Simulation summary

We ran RPA@r2SCAN on WSeTe [Cm] and found that its energy relative to the C2/m order is 58.19 meV/atom.

When C_Ge or C_Si at the Si<sub>0.5</sub>Ge<sub>0.5</sub>/Ge(001) heterointerface (areal density 1.55 × 10¹⁴ cm⁻²) is calculated with DFT-HSE06 (remark: the alloy is an ordered stand-in), the segregation energy (from the interior of Ge) is -0.21 eV, the segregation energy (from the interior of Si0.5Ge0.5) is -0.05 eV, the partition energy (inside Si0.5Ge0.5 less inside Ge) is -0.16 eV and the shift of the band offsets (Si0.5Ge0.5 less Ge) is 0.01 eV.

When Ba<sub>4</sub>FeRuO<sub>8</sub> [No. 65] (evaluated at temperature T = 300 K) is calculated with r2SCAN+U, the frequency below which heat is carried (50%) is 53 cm-1 and the frequency below which heat is carried (90%) is 169 cm-1.

We ran DFT-r2SCAN on the 121Sb nuclear gamma resonance (NGR) spectrum of Mg<sub>2</sub>Rh<sub>3</sub>Sb<sub>2</sub> [No. 160] and found that its mean isomer shift against InSb is 2.52 mm/s.

We ran DFT-r2SCAN on Zr<sub>5</sub>Sn<sub>3</sub>N [No. 193] and found that its nearest neighbours (Zr–N) is 2.36 Å, its nearest neighbours (Zr–Zr) is 2.89 Å and its nearest neighbours (Zr–Sn) is 2.95 Å.

We ran DFT-r2SCAN on MnZn15Ge16SbAs24P7 [P1] and found that its largest atomic moment is 4.03 μB, its magnetisation is 0.00 T and its lead of parallel spins over the best other order is -4 meV per magnetic atom.

In experiments on C3H6KNO5 (P21/c), the volume is 9.95 Å³/atom (100 K, diffraction). We ran r2SCAN+rVV10 on C3H6KNO5 [P21/c] and found that its volume is 9.7 Å³ per atom.

When Sm<sub>3</sub>SbO<sub>3</sub> [No. 12] is calculated with DFT-r2SCAN, the electron mass (at 20° from the normal to the ab plane) is 1.3 m_e, the electron mass (along b) is 1.4 m_e and the electron mass (at 20° from a) is 5.1 m_e.

When a-Si<sub>0.41</sub>Al<sub>0.3</sub>La<sub>0.29</sub>ON<sub>0.47</sub> is calculated with r2SCAN+rVV10 (remark: a learned potential made the glass; this method failed its lab check; its conductivities tend to be low), the Allen-Feldman thermal conductivity (600 K) is 0.961 W/(m K).

We ran DFT-r2SCAN on lanthanum yttrium oxide [No. 74] and found that its elastic constant (C44) is 64.2 GPa, its elastic constant (C55) is 45.1 GPa and its elastic constant (C66) is 60.0 GPa.

We ran DFT-r2SCAN on the (010) surface of BaCaGa4O8 [Imm2] (ending in BaCaO2 over Ga2O3, from the bulk band edges) and found that its surface electron affinity is 1.42 eV.

We ran WC on BaRuAs [No. 129] (biaxial ε<sub>∥</sub> = +1%, (001) plane) (remark: doubtful: it relaxed to a cell whose proportions differ from the given one's by over 8%) and found that its volume is 26.3 Å³ per atom.

When MgIrAgIn [No. 216] is calculated with AM05, the density of states within about 0.4 eV of the Fermi level is 0.400 states/eV per atom.

When the (102) surface of MgTi8O6 [P2/m] is calculated with DFT-r2SCAN, the work function is 3.71 eV.

Measurements on H4MnAs3NS6 (R3) find a volume of 17.63 Å³/atom (93 K, diffraction). When H<sub>4</sub>MnAs<sub>3</sub>NS<sub>6</sub> [No. 146] is calculated with PET-OMat-S (machine-learned potential), the volume is 18.6 Å³ per atom.

We ran DFT-r2SCAN on ScNi<sub>2</sub>Pd [No. 123] and found that its interband ε2 (3 eV) is 18 and its interband ε2 (5 eV) is 6.3.

We ran DFT-PBEsol on AuTaS3 [Cmcm] (at 16 GPa) and found that its density of states within about 0.2 eV of the Fermi level is 0.070 states/eV per atom.

When CB electrons in Ba<sub>2</sub>ZnBi<sub>2</sub> [No. 72] is calculated with HSE06 + SOC, the Seebeck coefficient at 900 K (doping 1e+18 per cm³) is 26 μV/K, the Seebeck coefficient at 900 K (doping 1e+19 per cm³) is 20 μV/K, the Seebeck coefficient at 900 K (doping 1e+20 per cm³) is -34 μV/K and the Seebeck coefficient at 900 K (doping 1e+21 per cm³) is -92 μV/K.

When Mg3Pd2Sn [P4/mmm] is calculated with DFT-r2SCAN, the elastic constant (C11) is 105 GPa, the elastic constant (C12) is 55.1 GPa, the elastic constant (C13) is 61.4 GPa, the elastic constant (C33) is 85.4 GPa, the elastic constant (C44) is 16.6 GPa and the elastic constant (C66) is 32.1 GPa.

We ran DFT-r2SCAN on WNiRh [No. 44] and found that its permittivity at 633 nm (ε1) is 7.4 and its permittivity at 633 nm (ε2) is 39.

We ran r2SCAN+DMFT at 300 K with a fixed double counting, paramagnetic on Fe<sub>3</sub>NiP<sub>2</sub> [No. 189] (double counting: fixed, bands: r2scan, kelvin: 300) and found that its paramagnet's gap by DMFT is 0.0 eV, its paramagnet's largest lasting local moment along one axis by DMFT is 0.78 μB and its largest instantaneous local moment along one axis by DMFT is 1.93 μB.

We ran DFT-r2SCAN on WFeRhIr [No. 119] and found that its resistivity times mean free path along worst axis is 9.42 ×10⁻¹⁶ Ω m² and its spin polarisation of current is 0.0 %.

When sodium thioarsenite [No. 198] is calculated with DFT-r2SCAN, the largest Pockels coefficient is 0.33 pm/V, the largest n3r is 2.79 pm/V, the largest n3r over the permittivity along the field is 0.28 pm/V and the refractive index is 2.037.

When Hf<sub>6</sub>Ni<sub>7</sub>Ga<sub>16</sub> [No. 225] is calculated with DFT-r2SCAN, the field gradient Vzz (Hf) is 8.98 ×10²¹ V/m², the field gradient's asymmetry (Hf) is 0.00, the quadrupole coupling size (Hf) is 732 MHz and the highest NQR line (Hf) is 157 MHz.

We ran DFT-HSE06 on interstitial H next to interstitial H in rutile SnO2 [P42/mnm] and found that its binding energy (positive if they attract) (Fermi level at the valence band's top) is -0.31 eV, its binding energy (positive if they attract) (Fermi level at mid-gap) is -0.31 eV, its binding energy (positive if they attract) (Fermi level at the conduction band's bottom) is -0.31 eV and its binding energy (positive if they attract) (between neutral defects) is -0.31 eV.

We ran DFT-r2SCAN on the (101) surface of NdAuAl [Pnma] (ending in Nd over NdAu) and found that its surface energy is 0.97 J/m².

We ran DFT-r2SCAN on ReGe<sub>2</sub> [No. 12] and found that its mean Bader basin volume (Re) is 17.2 Å³ and its mean Bader basin volume (Ge) is 15.5 Å³.

When Cs3 Li2 Rb1 Sb2 [Pm, No. 6] is calculated with vdW-DF-C09 (remark: doubtful: it includes the strain energy of another functional's geometry), the energy of mixing from Cs2LiSb and Rb2LiSb in the Cmcm structure is 2.485 meV/atom.

We ran r2SCAN + SOC on CB electrons in BaP<sub>10</sub> [No. 36] and found that its Seebeck coefficient at 600 K (doping 1e+18 per cm³) is -724 μV/K, its Seebeck coefficient at 600 K (doping 1e+19 per cm³) is -526 μV/K, its Seebeck coefficient at 600 K (doping 1e+20 per cm³) is -328 μV/K and its Seebeck coefficient at 600 K (doping 1e+21 per cm³) is -137 μV/K.

We ran r2SCAN+rVV10 on iridium(III) bromide [No. 12] (evaluated at temperature T = 300 K) and found that its median speed (heat carriers along the worst direction) is 1.0 km/s and its median lifetime (heat carriers along the worst direction) is 41 ps.

We ran DFT-r2SCAN on Hf5AgSn3 [P63/mcm] and found that its plasma frequency is 2.80 eV, its rms Fermi velocity is 3.22 ×10⁵ m/s, its resistivity times mean free path is 22.1 ×10⁻¹⁶ Ω m², its lowest plasma frequency is 1.70 eV, its highest plasma frequency is 4.20 eV and its resistivity times mean free path along best axis is 10.8 ×10⁻¹⁶ Ω m².

We ran DFT-PBEsol on ZrB<sub>2</sub>C [No. 166] and found that its formation energy is -0.42 eV per atom.